Calculated properties

## RbNp2Cl6 in P-1
r²SCAN+rVV10 results
shortest Np–Cl bond length: 2.83 Å
shortest Rb–Cl bond length: 3.30 Å

## Si3As4 in P-43m, at 600 K
r2SCAN meta-GGA results
median heat-carrier MFP: 44 nm
median speed of heat-carrying phonons: 2.5 km/s
median τph (heat carriers): 15 ps

## Sc2MgSi2 in No. 127, (310)-oriented surface
r2SCAN meta-GGA results
workfunction: 3.84 eV

## C32H28Br2N8O2 in No. 2
r²SCAN+rVV10 results
avg. Bader charge (C): 0.23 e
avg. Bader charge (H): 0.12 e
avg. Bader charge (O): -0.76 e
avg. Bader charge (N): -1.11 e
avg. Bader charge (Br): -0.09 e

## Y4PSeS2 in P2/m
r2SCAN meta-GGA results
ε″ (interband, 3 eV): 2.6
ε″ (interband, 5 eV): 5.7

## BaPm2F8 in No. 12
r²SCAN shifted to the HSE06 gap results
long-wavelength index of refraction: 1.55
electronic dielectric constant: 2.41
refractive index at 589 nm: 1.56
double refraction at long wavelengths: 0.023
optical birefringence at 589 nm: 0.024
Abbe coefficient: 95

## Sc3AgZn2 in No. 123
r2SCAN meta-GGA results
bare intraband plasma frequency ħω_p: 4.19 eV
minimum unscreened ħω_p over polarizations: 3.94 eV
lowest plasmon energy: 12.64 eV
Q_LSP (−ε′/ε″) at 633 nm: 0.04
solar-weighted absorptance of an optically thick sample: 46 %
luminous transmittance T_lum for a 10 nm thin film: 35 %

## BaO2 (barium dioxide) in No. 64, conduction electrons
HSE06 with spin–orbit coupling results
maximum power factor per unit relaxation time (PF/τ) at 300 K: 7.4 ×10¹⁰ W/(m K² s)
maximum power factor per unit relaxation time (PF/τ) at 600 K: 14 ×10¹⁰ W/(m K² s)
maximum power factor per unit relaxation time (PF/τ) at 900 K: 17 ×10¹⁰ W/(m K² s)

## MgGa2Se4 (magnesium gallium selenide) in No. 82, hole transport
HSE06 with spin–orbit coupling results
Seebeck coefficient (1e+18 cm⁻³ doping, 600 K): 667 μV K⁻¹
Seebeck coefficient (1e+19 cm⁻³ doping, 600 K): 469 μV K⁻¹
Seebeck coefficient (1e+20 cm⁻³ doping, 600 K): 276 μV K⁻¹
Seebeck coefficient (1e+21 cm⁻³ doping, 600 K): 115 μV K⁻¹

## Na2LiGaSb2 in No. 72
HSE06 hybrid DFT results
calculated band gap: 0.27 eV

## ErSeI in Pmmn, +0.5% biaxial strain in the (001) plane
HSE06+D3(BJ) results
remark: not the ground state
net magnetization: 1.00 μB per atom

## perovskite potassium tantalum oxide
optB88-vdW results
remark: without LO-TO splitting
highest phonon wavenumber at q = 0 (without LO–TO splitting): 526 cm-1
expt.: highest zone-centre phonon = 838 cm⁻¹ (cubic perovskite, 295 K, infrared reflectance)

## CsLiHfSe3 in Cmcm
HSE06 hybrid DFT results
calculated band gap: 1.89 eV

## PdPtGe2 in P-3m1
r2SCAN meta-GGA results
ε″ (interband, 0.5 eV): 35
ε″ (interband, 0.75 eV): 24
ε″ (interband, 1 eV): 20
ε″ (interband, 1.25 eV): 25
ε″ (interband, 1.5 eV): 23
ε″ (interband, 2 eV): 17

## MoOF2 in No. 71
r²SCAN+U+rVV10 results
remark: metallic, and in good metals electrons carry most of the heat
Pugh ratio (K/G): 1.80
longitudinal elastic wave velocity (vl): 5.38 km/s
speed of sound (transverse waves): 3.04 km/s
average acoustic velocity: 3.38 km/s
Debye temperature TD: 428 K
minimum lattice thermal conductivity: 1.2 W m-1 K-1

## Ti4N in No. 65
r2SCAN meta-GGA results
ε″ (interband, 0.5 eV): 39
ε″ (interband, 0.75 eV): 37
ε″ (interband, 1 eV): 31
ε″ (interband, 1.25 eV): 29
ε″ (interband, 1.5 eV): 27
ε″ (interband, 2 eV): 21

## La3RhPt2Sn3 in No. 189, (10-10)-oriented surface, 6.6 Å thick
r²SCAN+SOC results
density of states within about 0.2 eV of the Fermi energy: 0.577 states/eV per atom

## CaTa2O6 in P-31m
r2SCAN meta-GGA results
volume: 13.3 Å3/atom
expt.: CaTa2O6 (Pnma): volume = 12.41 Å³/atom (diffraction)

## NiC8H12S4 in No. 2
r²SCAN+rVV10 results
formation energy from the elements: -0.11 eV atom⁻¹

## antipovite (Cu5O2(PO4)2)
HSE06 hybrid DFT results
maximum absolute local magnetic moment on Cu (atomic-sphere integration): 0.76 μ_B
maximum absolute local magnetic moment on O (atomic-sphere integration): 0.16 μ_B

## Y8P3NSe3 in R-3m
r2SCAN meta-GGA results
volume: 23.7 Å3/atom

## KCeS2 in R-3m
HSE06 hybrid DFT results
calculated lowest direct bandgap: 2.97 eV

## a-Hf0.31Zr0.24Mg0.23Al0.22O1.66
r²SCAN+rVV10 results
remark: a learned potential made the glass; this method failed its lab check; its conductivities tend to be low
thermal conductivity (Allen-Feldman, 100 K): 0.419 W m-1 K-1
thermal conductivity (Allen-Feldman, 150 K): 0.613 W m-1 K-1
thermal conductivity (Allen-Feldman, 200 K): 0.760 W m-1 K-1
thermal conductivity (Allen-Feldman, 250 K): 0.866 W m-1 K-1
thermal conductivity (Allen-Feldman, 400 K): 1.04 W m-1 K-1
thermal conductivity (Allen-Feldman, 500 K): 1.09 W m-1 K-1

## Co4RhPd in F-43m
r2SCAN meta-GGA results
saturation magnetisation μ_0M_s: 1.44 T
spin polarisation at the Fermi level: -73 %

## Ca4N2ClF in R-3m
HSE06 hybrid DFT results
calculated band gap: 3.32 eV

## KIrF6 (potassium hexafluoroiridate(V)) in No. 148, 193Ir nuclear gamma resonance (NGR) spectrum
r2SCAN meta-GGA results
chemical isomer shift of Ir relative to iridium metal: -0.38 mm/s

## SrTiO3/CaSnO3 interface, coherently strained to (001)-oriented SrTiO3
a dielectric-dependent hybrid with spin–orbit coupling results
valence band offset ΔEv (positive if lower in CaSnO3): 1.109 eV
calculated bandgap of SrTiO3: 3.447 eV
calculated bandgap of CaSnO3: 5.189 eV

## C17H11BCl2F2N2O2 in P-1
r²SCAN+rVV10 shifted to the HSE06 gap results
calculated optical absorption onset relative to Eg: 0.02 eV
photon energy at which the direct absorption coefficient reaches 10 μm⁻¹: 2.25 eV
α_dir(589 nm): 0.00 per μm
η_max of an ideal 0.5 μm thick solar cell (direct transitions only): 10.7 %

## YZn2Ge in No. 38
HSE06 hybrid DFT results
density of states within about 0.2 eV of the Fermi energy: 0.279 states/eV per atom

## TaMnCoAl in No. 216
r2SCAN meta-GGA results
remark: signs depend on the cell's orientation
d14: -4.0 pC/N

## Sc2Cu2P3 in No. 12
r2SCAN meta-GGA results
ε″ (interband, 0.5 eV): 12
ε″ (interband, 0.75 eV): 18
ε″ (interband, 1 eV): 22
ε″ (interband, 1.25 eV): 19
ε″ (interband, 1.5 eV): 19
ε″ (interband, 2 eV): 20

## L10-ordered MnIr
r2SCAN meta-GGA results
ΔVZP/V_static: 0.36 % of volume
volume V at T = 300 K: 13.68 Å3/atom
mass density at 300 K: 15.00 g/cm3
static bulk modulus: 221 GPa
B(0 K): 217 GPa
B(300 K): 211 GPa
expt.: volume = 13.53 Å³/atom (diffraction)